We ran r2SCAN+rVV10 on Ag2PbHgBr6 (R3, no. 146) and found that its volume per atom is 29 A^3/atom.

When Th2N2Te (I4/mmm) is calculated with r2SCANh, the volume per atom is 22 A^3/atom. When it is measured, the volume is 21.81 Å³/atom (diffraction).

When Cs2LaBiS4 (P2/m, no. 10) is calculated with DFT-PBEsol, the volume per atom is 31 A^3/atom.

When InS (Pnnm, no. 58) is calculated with DFT-r2SCAN, the volume per atom is 25 A^3/atom. In experiments on InS (Pnnm), the volume is 23.29 Å³/atom (diffraction).

We ran PET-OMAD-S (machine-learned potential) on Pb2CdSn2S5 (R-3m, no. 166) and found that its volume per atom is 24 A^3/atom.

When CsAlPH (P63mc, no. 186) is calculated with DFT-r2SCAN, the volume per atom is 23 A^3/atom.

We ran DFT-HSE06 on V2MoO8 (C2/m, no. 12) and found that its volume per atom is 12 A^3/atom. Experimentally, V2MoO8 (Cmm2) has a volume of 13.18 Å³/atom (diffraction).

When Bi2TeO6 (Cmce, no. 64) is calculated with r2SCAN+rVV10, the volume per atom is 13 A^3/atom.